Computed values

According to r²SCAN, Zn3BeO4 (Pmn21) has a ΔE_hull of 23 meV atom⁻¹, a cohesive energy of 4.40 eV per atom and a mass per unit volume of 5.41 g/cm3. According to HSE, AgCl6CsTc (P-31c, #163) has a computed band-gap energy of 2.62 eV. At the r2SCAN+rVV10 level, the Cu3Au-type VIr3(111)/hexagonal Ru(0001) interface shows a work of interfacial separation of 6.25 J/m2, a d_min (film–substrate) of 2.64 Å and an interfacial contact potential of 0.332 eV. According to r²SCAN, Ba2Nb2O10Te (Pbca, #61) has a mass per unit volume of 5.49 g/cm3, an E_compound − E_competing phases of -34 meV atom⁻¹ and a cohesive energy of 5.86 eV per atom. At the r2SCAN+rVV10 level, Cl4NaTc (P-1, #2) shows a mh* (DOS) of 8.5 m_0, an effective DOS Nv (T = 300 K) of 6.2e+20 cm^-3 and an energy separation to the next valence band of the same spin of 0.33 eV. According to r²SCAN, NNa5Sr2 (R-3m, #166) has a mass per unit volume of 1.79 g/cm3, an E_compound − E_competing phases of 5 meV atom⁻¹, a cohesive energy of 1.97 eV per atom and a density of states at the Fermi level of 0.41 per eV per atom. Experimentally, ZrSe3 (P21/m) has a volume of 23.74 Å³/atom (diffraction). At the rev-vdW-DF2 level, zirconium triselenide (P21/m, #11) shows a mean atomic volume of 23.9 Å^3/atom. At the HSE level, AsGe3P2 (C2/m, #12) shows a computed monolayer bandgap Eg of 2.41 eV. According to HSE, Zr at the Y position (Zr_Y) in AgTe2Y (P-421m, #113) has a (0/+1) level relative to the valence band maximum of 0.71 eV and a (0/+1) level's depth below the conduction band minimum of 0.74 eV. At the r2SCAN and r2SCAN+rVV10 level, AlInS2Se (Cmc21, #36) shows an ε∞ of 5.88, an ionic permittivity of 4.48, a refractive index of 2.42, a birefringence of 0.214, a reflectance in the transparent region below the gap of 0.173 and an electronic polarizability of 17.3 Å³ per formula unit. At the r2SCAN with HSE06 band edges level, N at the S position (N_S) in AgCdCuS4Si (I-4, #82) (remark: further charges may be stable) shows a number of unpaired electrons (q = 0) of 1 and a number of unpaired electrons (q = -1) of 0.00. When AlY2 (Pnma) is measured, the density is 4.344 g/cm³ (X-ray density). At the r²SCAN level, AlY2 (Pnma, #62) shows an elastic shear modulus of 30.7 GPa, a modulus of elasticity of 78.1 GPa, a Poisson ratio of 0.27, a mass per unit volume of 4.24 g/cm3, a bulk modulus of elasticity of 56.3 GPa and a Ranganathan–Ostoja-Starzewski anisotropy index of 0.55. At the r2SCAN+rVV10 with HSE06 band edges level, Al at the Si position (Al_Si) in GeSe3Si (C2/m, #12) (remark: further charges may be stable) shows a (-1/0) level relative to the valence band maximum of 0.14 eV and a (-1/0) level's depth below the conduction band minimum of 1.40 eV. At the r2SCAN+rVV10 level, a WTeSe/PtSSe van der Waals heterostructure shows an areal binding energy of 16.09 meV/Å², a separation between the two sheets of 3.491 Å and an interface dipole of -0.012 eV. At the HSEsol level, BaBiHfS6Sc (Pc, #7) shows an ε∞ of 8.22, a lowest zone-centre optical mode frequency of 38 cm⁻¹ and a top of the phonon spectrum at Γ with the LO–TO correction applied of 404 cm⁻¹. At the PET-OMat-S (machine-learned potential) level, Ni2Sc3Zn (P4/mmm, #123) (biaxially strained by +1.2% in the (100) plane) shows a lowest optical phonon frequency at Γ (imaginary shown as negative) of 87.93 cm⁻¹. According to HSE06+D3, C4H6N2Te2Ge (Pmmn, #59) (under 1 GPa pressure) has a mean atomic volume of 15.4 Å^3/atom. According to optB86b-vdW, a neutral O interstitial (O_i) in Ga2PtRh3 (P2/m, #10) (relative to the pure elements, supercell of 24 atoms) (remark: doubtful: it includes the strain energy of another functional's geometry) has a ΔEf of 0.68 eV. According to GGA-PBEsol, Li3AgCu2P2S8 (C2) (remark: doubtful) has a hole effective mass mh* harmonically averaged over directions of 0.866 m_0. At the HSE level, CsGaTe2 (C2/c, #15) shows a computed band-gap energy of 2.29 eV. At the GGA-PBEsol level, H4PdSr (Immm, #71) shows a hole effective mass mh* harmonically averaged over directions of 0.657 m_0, a Voigt–Reuss–Hill shear modulus of 18.21 GPa, a Hill Young's modulus EH of 47.46 GPa, a Hill-averaged Poisson ratio of 0.303 and a speed of sound (longitudinal, polycrystalline) of 3.731 km s⁻¹. At the r2SCAN+U level, Mn2O9Sr3W (P-3m1, #164) shows a transport spin polarization of 100 %. According to r2SCAN with HSE06 band edges, Ce at the Na position (Ce_Na) in Na3O3Sb (I-43m, #217) has a (-1/0) level relative to the valence band maximum of 3.03 eV, a (-1/0) level's depth below the conduction band minimum of 1.06 eV and a (-2/-1) level relative to the valence band maximum of 3.90 eV. According to r2SCAN+rVV10, antifluorite dicalcium stannide has a net spin moment of 0.00 μB per atom.